GGA-PBEsol gives Cs$_{2}$Na$_{2}$HgSb$_{2}$ (space group R$\bar{3}$m) (remark: doubtful) a static dielectric constant ε$_{0}$ of 9. GGA-PBEsol gives tetragonal Rb2ZnGeS4 (space group I-42m) a θ$_{D}$^el of 235.2 K. r²SCAN gives Y$_{2}$CoAgC (space group P4/mmm) a magnetic moment per atom of 0.0 Bohr magnetons per atom. r²SCAN predicts that CoAl$_{2}$S$_{4}$ (space group Fd$\bar{3}$m) has a shortest Co–S distance of 2.30 Å and a shortest Al–S distance of 2.41 Å. r²SCAN predicts that Ru$_{2}$HfAl (space group P4/mmm) has an unsigned quadrupole coupling constant (QCC) of Hf of 66.8 MHz, a highest pure quadrupole resonance frequency of hafnium of 14.3 MHz, an EFG tensor eigenvalue V$_{zz}$ for Al of -0.85 ×10²¹ V/m², an EFG asymmetry parameter η at the Al site of 0.00, an unsigned quadrupole coupling constant (QCC) of Al of 3.00 MHz and a highest pure quadrupole resonance frequency of aluminum of 0.901 MHz. PET-OMat-S (machine-learned potential) gives TiMn$_{2}$ (space group I4/mmm) a frequency of the lowest Γ-point optical mode (negative values denote imaginary frequencies) of 221.0 cm^-1. r²SCAN predicts that La$_{3}$Pt$_{4}$Zn$_{4}$ (space group Immm) (remark: metallic, and in good metals electrons carry most of the heat) has a Pugh ratio (K/G) of 4.08, a longitudinal wave speed c$_{L}$ of 3.54 km/s, a transverse elastic wave velocity v$_{t}$ of 1.52 km/s, a Debye-averaged speed of sound of 1.72 km/s, a T$_{D}$ of 187 K and a minimum lattice thermal conductivity of 0.49 W/m-K. PBEsol+D3(BJ) predicts that antifluorite magnesium silicide (+3% biaxial (110) strain at constant perpendicular cell length) (remark: without LO-TO splitting) has a highest optical phonon frequency at Γ of 285 cm^-1. Experimentally, unstrained Mg2Si (Fm-3m) has a highest zone-centre phonon of 266.9 cm⁻¹ (300 K, infrared-active TO mode). r²SCAN + spin-orbit coupling predicts that C12H10N10Zn (space group P-1) has a valence-band spin splitting Δ$_{v}$ of 0.00 meV, a valence-band spin-splitting coefficient α of 0.00 eV Å, a CB spin splitting of 0.00 meV and a k-linear conduction-band spin-splitting coefficient of 0.00 eV Å. r²SCAN+rVV10 with HSE06 band edges gives Sr(111) on AlN(11−20) (wurtzite structure) a φ$_{Bn}$ of 2.53 eV. HSE predicts that Al$_{5}$PSb$_{4}$ (space group R3m) (+1.5% biaxial (0001) strain at constant perpendicular cell length) has a calculated minimum direct band gap of 0.862 eV, a harmonic mean of the directional hole effective masses of 0.217 m₀, a strain energy per atom of 5.431 meV atom⁻¹ and an average in-plane stress (tensile positive) of 2.078 GPa. r²SCAN predicts that CaScPt2Ga2 (space group P-3m1) has a λ$_{dip}$ (reflectance) of 500 nm and a reflectivity at the bottom of the spectral dip of 40 %.